First-principles data

formula & space group & case & lab value & method & remark & result \\
\hline
ordered ZnSe0.875S0.125 & F-43m, No. 216 & - & - & r²SCAN & signs depend on the cell's orientation & ions' part of the Pockels coefficient (r41) 0.26 pm/V \\
CuAg9 & C2/m, No. 12 & - & - & HISS & - & computed band gap 0.00 eV \\
ZnInGaO4 & R3m & Ag on In's site, in the growth that favours it most & - & r²SCAN with HSE06 band edges & - & formation energy with Fermi level at valence band top (charge -1) 4.21 eV; formation energy with Fermi level at valence band top (charge -2) 7.13 eV \\
PuSrKBr6 & P-31c, No. 163 & - & - & r²SCAN+rVV10 & - & energy above hull 52 meV/atom; cohesive energy 3.80 eV/atom; density 4.15 g/cm³; formation energy with spin-orbit coupling -2.065 eV/atom \\
ZnAgPO4 & P21/c, No. 14 & H_i & - & r²SCAN with HSE06 band edges & - & zero phonon line (hole capture at charge -1) 2.47 eV; relaxation energy (hole capture at charge -1) 0.70 eV; mean phonon energy (hole capture at charge -1) 49 meV; lower bound on the Huang Rhys factor (hole capture at charge -1) 14.1; classical barrier to nonradiative capture (hole capture at charge -1) 1.13 eV; emission peak if radiative (hole capture at charge -1) 1.78 eV \\
CaP2N4 & Cc & - & - & r²SCAN & - & strongest Raman line 770 cm-1; strongest Raman line percent of area 21; strongest Raman line efficiency 69 ×10⁻⁹ per cm per sr; total Raman efficiency 330 ×10⁻⁹ per cm per sr; mean electronic permittivity 4.17 \\
CuNb3O8 & P21/c & - & volume 11.67 Å³/atom (diffraction) & MS2 & - & volume 11.5 Å³/atom \\
ZnNi2SeO6 & R-3 & - & - & r²SCAN+U & - & bulk modulus 139 GPa \\
LaHS & P63/mmc, No. 194 & - & - & HSE & - & computed least direct gap 3.15 eV; computed band gap with spin-orbit coupling 3.15 eV \\
VZrTe4 & - & As_Te (next to 1 V and 2 Zr) in a sheet, 1 in 24 & - & GGA-PBEsol & doubtful & density of states within about 0.4 eV of the Fermi level 0.638 states/eV per atom; spin polarisation near the Fermi level 26.89 %; net spin moment of the cell 6.247 μB; largest spin moment on one atom 1.428 μB \\
Au3Mg9Ba & C2/m, No. 12 & - & - & r²SCAN & - & interband ε2 (3 eV) 6.6; interband ε2 (5 eV) 2.8 \\
In6Au2AgNi3 & R-3, No. 148 & +4.5% biaxial strain in the (0001) plane, other dimensions held & - & GGA-PBEsol & - & lowest optical phonon at the zone centre (negative if imaginary) 55.53 cm⁻¹ \\
P-4m2 AlInAs2(001) [zincblende (100)] on F-43m CuBr(100), fit 2 & - & - & - & r²SCAN+rVV10 with dielectric-dependent hybrid r²SCAN band edges & not checked against measurements & valence offset (film less substrate) 0.28 eV; conduction offset (film less substrate) -0.81 eV \\
PtZrS3Te & P3m1, No. 156 & - & - & HISS & - & computed widest gap near the Fermi level 0.795 eV; computed gap between filled and empty levels 0.795 eV \\
Zn2CuK3F9 & C2/m, No. 12 & - & - & r²SCAN+U & - & magnetic moment 0.00 μB/atom \\
Al3LaTe6 & P21/c, No. 14 & - & - & r²SCAN+rVV10 & - & formation energy -0.86 eV/atom \\
Sn2P2Se6 & Pc, No. 7 & - & band gap 2.0 eV (77 K) & HSE & - & computed least direct gap 2.15 eV; computed band gap with spin-orbit coupling 1.94 eV; computed least direct gap with spin-orbit coupling 2.11 eV \\
MnSrKBr6 & P-31c, No. 163 & - & - & r²SCAN+U+rVV10 & - & magnetic moment 0.44 μB/atom \\
Fe2Co & I4/mmm & - & - & r²SCAN & - & mean Bader charge (Fe) 0.13 e; mean Bader charge (Co) -0.25 e \\
AgIn0.233Al0.767O2 & R-3m & random alloy & - & r²SCAN & - & volume 11.8 Å³/atom \\
Sr3Na3AsSb2 & P-62m, No. 189 & - & - & HSE & - & lowest optical phonon at the zone centre (negative if imaginary) 84.02 cm⁻¹ \\
amorphous Y2O3 & - & Al_Y, mean over sites & - & HSE & this method missed its lab check; a learned potential made the glass; only 1 of 6 sites gave a value & vertical level above valence band (charge -1 to 0) 3.30 eV; vertical level below conduction band (charge -1 to 0) 1.80 eV \\
Co15V2Y2 & R-3m, No. 166 & - & - & r²SCAN & - & formation energy -0.07 eV/atom \\
ordered Ga0.5Al0.5Te & P-6m2, No. 187 & - & - & r²SCAN+rVV10 and r²SCAN & - & elastic constant (C11) 78.8 GPa; elastic constant (C12) 21.1 GPa; elastic constant (C13) 9.0 GPa; elastic constant (C33) 27.6 GPa; elastic constant (C44) 8.8 GPa \\
C14H8O4 & P21/c, No. 14 & - & - & r²SCAN+rVV10 & - & energy above hull 218 meV/atom; cohesive energy 5.58 eV/atom; density 1.68 g/cm³ \\
Co2Fe3Cr(PO4)6 & R3 & - & - & r²SCAN+U & - & field gradient Vzz (Cr) -6.23 ×10²¹ V/m²; field gradient's asymmetry (Cr) 0.09; quadrupole coupling size (Cr) 22.6 MHz; highest NQR line (Cr) 11.3 MHz \\
Mn2La2O3S2 & I4/mmm, No. 139 & on the lattice of La2Fe2O3S2 & - & PBEsol+DMFT & - & largest lasting moment of a d shell in the paramagnet 4.746 μB; largest instantaneous moment of a d shell 4.773 μB \\
beta-YSF & - & - & density 3.97 g/cm³ (hexagonal β, X-ray density) & r²SCAN & - & density 3.92 g/cm³; energy above competing phases 38 meV/atom; cohesive energy 5.95 eV/atom \\
NiCo3SiGe & Pmn21, No. 31 & - & - & GGA-PBEsol & - & density of states within about 0.4 eV of the Fermi level 0.876 states/eV per atom; spin polarisation near the Fermi level -22.41 %; largest spin moment on one atom 0.595 μB \\
SnZr8 & I4/mmm, No. 139 & - & - & r²SCAN & - & volume 22.9 Å³/atom \\
Li2YBa & P4/mmm, No. 123 & - & - & GGA-PBEsol & - & density of states within about 0.4 eV of the Fermi level 1.282 states/eV per atom; highest zone-centre vibration of the computed cell 288.5 cm⁻¹ \\
PtSr2As2 & C2/m, No. 12 & - & - & r²SCAN & - & computed band gap 0.00 eV \\